First-principles data

Measurements on unstrained GaN (P63mc) find a volume of 11.52 Å³/atom (diffraction).
Task: estimate the PBEsol result for wurtzite gallium nitride (P63mc, no. 186) (-2.4% strain applied along the [1-100] axis).
Answer: volume 11.2 Å³/atom

Q: What does HISS give for Sr2ZrNi3Sb4 (P-4m2, no. 115)?
A: The volume is 22.2 Å³/atom.

Q: What does r2SCAN+U give for Cs2Mg3MoF12 (C2/m, no. 12)?
A: The volume is 15.8 Å³/atom.

Task: estimate the r2SCAN result for YPt2B2C (yttrium platinum borocarbide) (I4/mmm, no. 139) (-2% strain applied along the [001] axis).
Answer: volume 12.7 Å³/atom

Task: estimate the r2SCAN result for Sr3Au4Si4 (Immm).
Answer: volume 22.2 Å³/atom

Task: estimate the MACE-MPA-0 (machine-learned potential) result for CaGe4O9 (C2, no. 5).
Answer: volume 12.6 Å³/atom

Task: estimate the HSE06+D3 result for In(OH)2F (Pmn21, no. 31).
Answer: volume 10.4 Å³/atom

Q: What does MS-PBEl give for GaB2P3 (Imm2, no. 44)?
A: The volume is 14.2 Å³/atom.

Q: What does r2SCAN give for Nb4Co2In5 (P2/m, no. 10)?
A: The volume is 18.6 Å³/atom.

Q: What does r2SCAN give for Pd2AuTl (P42/mmc, no. 131)?
A: The volume is 17.4 Å³/atom.

Q: What does HSE06 give for Mg3HgZn4Se8 (P3m1, no. 156)?
A: The volume is 25.1 Å³/atom.

Q: What does HSE06 give for Au2CuPbS4 (I-42m, no. 121)?
A: The volume is 22.6 Å³/atom.

Q: What does r2SCAN give for a random solid solution of MnxPd1−xNiAs (x = 0.222) (P-62m, no. 189)?
A: The volume is 13.7 Å³/atom.

Task: estimate the r2SCAN result for La2Pd4GaAl3 (P-4m2, no. 115) (-1.2% strain applied along the [001] axis).
Answer: volume 19.7 Å³/atom

Q: What does r2SCAN give for Hf2CuAl3 (Cm, no. 8)?
A: The volume is 16.8 Å³/atom.

Task: estimate the r2SCAN result for BaLa5Ga3 (Pnma, no. 62).
Answer: volume 32.6 Å³/atom